DFT results

compound  space group  system  expt.  theory  remark  highest-frequency Γ mode without LO–TO splitting [1/cm]
Ag2O3  Fdd2, no. 43  -  -  r2SCAN  without LO-TO splitting  578
KAgP2O6  P21/c, no. 14  -  -  r2SCAN  without LO-TO splitting  1270
LiHg2BSe4  I-4, no. 82  under biaxial strain of -1.5% in the (001) plane  -  HSE06  without LO-TO splitting  594
Ca2Ga3Ge  Cm, no. 8  -  -  PBEsol  without LO-TO splitting  210
Tl3InP2Sb2  C2, no. 5  in the Tl3InP2Bi2 lattice  -  PBEsol  without LO-TO splitting  276
BaCaIrAgN  Imma, no. 74  under biaxial strain of -1% in the (001) plane  -  r2SCAN  without LO-TO splitting  900
Cu5Si  Cmmm, no. 65  -  -  r2SCAN  without LO-TO splitting  282
ilmenite-type ZnSnO3  R-3  -  -  SevenNet-l3i5 (machine-learned potential)  without LO-TO splitting  588
YScAu2Ga2  P-3m1  -  -  PBEsol  without LO-TO splitting  226
TiNbSi  P4/nmm, no. 129  -  -  HISS  without LO-TO splitting  408
Nb3Br8  R-3m, no. 166  -  highest zone-centre phonon 310 cm⁻¹ (300 K, polarized Raman scattering)  revPBE+D3  without LO-TO splitting  309
BeMg3Se4  I-42m, no. 121  -  -  r2SCAN  without LO-TO splitting  451
NaIrTe2  P-3m1  -  -  HSE06  without LO-TO splitting  192
Be2SnSiAs4  I-4, no. 82  under biaxial strain of +1.6% in the (110) plane  -  PET-OMat-S (machine-learned potential)  without LO-TO splitting  519
orthorhombic CuGeO3  -  under biaxial strain of +1% in the (001) plane  unstrained CuGeO3 (orthorhombic, non-dimerized, Pmma): highest zone-centre phonon 890.9 cm⁻¹ (single crystal, inelastic neutron scattering)  HSE06+D3(BJ)  not the ground state; without LO-TO splitting  901
Ca2Cu4Te3Se  Cm, no. 8  under 6 GPa pressure  -  PBEsol  without LO-TO splitting  237
YNi2Ge  R-3m, no. 166  -  -  HSE06  without LO-TO splitting  259
ZnN6  P21/c, no. 14  +1.5% [010] uniaxial strain  -  PET-OMAD-S+D3(BJ) (machine-learned potential)  without LO-TO splitting  2277
Li4SrAs2  R-3m, no. 166  -  -  PBEsol  without LO-TO splitting  426
Y2Cu2O2TeS  P4mm  -  -  r2SCAN  without LO-TO splitting  520
Au6AgIn3  P21/m, no. 11  -  -  r2SCAN  without LO-TO splitting  168
TiTc  Pm-3m, no. 221  -  -  r2SCAN  without LO-TO splitting  269
Li3YSc2S3Te3  P31m, no. 157  under biaxial strain of +0.8% in the (10-10) plane  -  r2SCAN  without LO-TO splitting  374
Y6P3TeS2  C2/m  +1.12% shear strain between [100] and [010]  -  PBEsol  without LO-TO splitting  351
InB6As7  R3, no. 146  -  -  GFN1-xTB (tight binding)  without LO-TO splitting  671
HfSnO3  R3m, no. 160  -  -  HSE06  without LO-TO splitting  596
Ba2InO3Br  P4/nmm  -1% biaxial strain in the (001) plane  -  PBEsol  without LO-TO splitting  563
FePt3  I4/mmm, no. 139  -  -  PBEsol  without LO-TO splitting  194
GeBiTe2Se  C2, no. 5  under biaxial strain of +0.5% in the (001) plane  -  r²SCAN+D3(BJ)  without LO-TO splitting  300
VCoAs  Pnma, no. 62  -  -  r2SCAN  without LO-TO splitting  320
TaMo2O8  Cm, no. 8  -  -  r²SCAN+U  without LO-TO splitting  1028
LiBeN  P63/mmc  -  -  PBEsol  without LO-TO splitting  906